First-principles data

Calculations on InCaRbCl4 [I4mm, No. 107] with DFT-HSE06 yield a calculated electronic band gap of 4.5 eV.
With DFT-r2SCAN, we obtain for MgSrNI [P-3m1, No. 164] a lowest zone-center optical phonon frequency (negative if imaginary) of 44.45 1/cm.
With r2SCAN+SOC, we obtain for valence-band holes in La5B4N9 [Pbcm, No. 57] a peak thermoelectric power factor per relaxation time at room temperature of 4.6 ×10¹⁰ W/(m K² s), a peak thermoelectric power factor per relaxation time at 600 K of 8.0 ×10¹⁰ W/(m K² s) and a peak thermoelectric power factor per relaxation time at 900 K of 8.7 ×10¹⁰ W/(m K² s).
Calculations on Bi2SnCd [I-42d, No. 122] with r2SCAN+rVV10 yield an electronic density of states N(EF) with SO coupling of 0.12 per eV per atom.
Calculations on MnAs2Se2 [P-3m1, No. 164] with DFT (LDA) yield a DOS near EF (about ±0.2 eV) of 0.493 states/eV per atom, a largest on-site spin moment of 2.124 Bohr magnetons, a magnetocrystalline anisotropy energy E_MCA (positive favors an easy axis) of -0.091 meV atom⁻¹, a magnetocrystalline anisotropy energy per unit volume (positive values favor an easy axis) of -0.703 MJ/m³ and an orbital magnetic moment of the most magnetic element of 0.024 Bohr magnetons.
With DFT-r2SCAN, we obtain for Sc3Te2S2 [C2/m, No. 12] an electronic density of states N(EF) with SO coupling of 0.30 per eV per atom.
Calculations on SnTe2 [R-3m] with optB86b-vdW yield a formation energy per atom of -0.1 eV atom⁻¹.
With DFT-r2SCAN, we obtain for MgRhGe4 [I4/mcm] a reflectivity at 450 nm of 57 %, a reflectivity at 550 nm of 55 %, a reflectivity at 633 nm of 58 % and a reflectivity at 650 nm of 58 %.
Calculations on cubic perovskite RuSrO3 with DFT-PBEsol (remark: doubtful) yield a V/N of 12 A^3/atom. Experiment gives RuSrO3 (Pnma) a volume of 12.08 Å³/atom (diffraction).
Calculations on MnSb2S4 [Pnma] with r2SCAN and PBEsol+U yield a frequency of the highest polar LO mode of 352 1/cm.
With r2SCAN+rVV10, we obtain for C4H9CdCl3N2O [P21/c, No. 14] an effective mass of holes in the c direction of 2.3 m₀.
With HSE06+D3, we obtain for Mo2SeS3 [P3m1, No. 156] a calculated electronic band gap of 1.1 eV. When Mo2SeS3 (alloy, P63/mmc) is measured, the optical gap is 1.79 eV (1 layer, photoluminescence).
With r2SCAN+rVV10, we obtain for orthorhombic ScAlN2(110) [wurtzite (10-10)]/tetragonal PbClF(001) a work of separation W_sep of 0.81 J m-2, a smallest cross-interface atomic separation of 2.29 Å and a potential step due to the interface dipole of -2.03 eV.
With r2SCAN with HSE06 band edges, we obtain for Si on N's site in LiSi2N3 [Cmc21] (site 4a at 0 0.23 0.57) (remark: further charges may be stable) an unpaired-electron count n_unp at a net charge of +3 of 0.00, an unpaired-electron count n_unp at a net charge of +2 of 1, an unpaired-electron count n_unp at a net charge of 0 of 1 and an unpaired-electron count n_unp at a net charge of -1 of 0.00.
With DFT-r2SCAN, we obtain for LaPd2Si [Cmcm] a Drude plasma frequency of 4.27 eV, an RMS Fermi velocity of 5.04 ×10⁵ m/s, a bulk resistivity × electron mean free path of 14.3 ×10⁻¹⁶ Ω m², a smallest intraband plasma frequency of 4.04 eV, an ωp,max of 4.62 eV and a resistivity scaling figure of merit ρλ for the best axis of 12.5 ×10⁻¹⁶ Ω m².
With DFT-r2SCAN, we obtain for GaRh5La2B2 [P4/mbm, No. 127] a reflectivity at 450 nm of 43 %, a reflectivity at 550 nm of 45 %, a reflectivity at 633 nm of 45 % and a reflectivity at 650 nm of 45 %.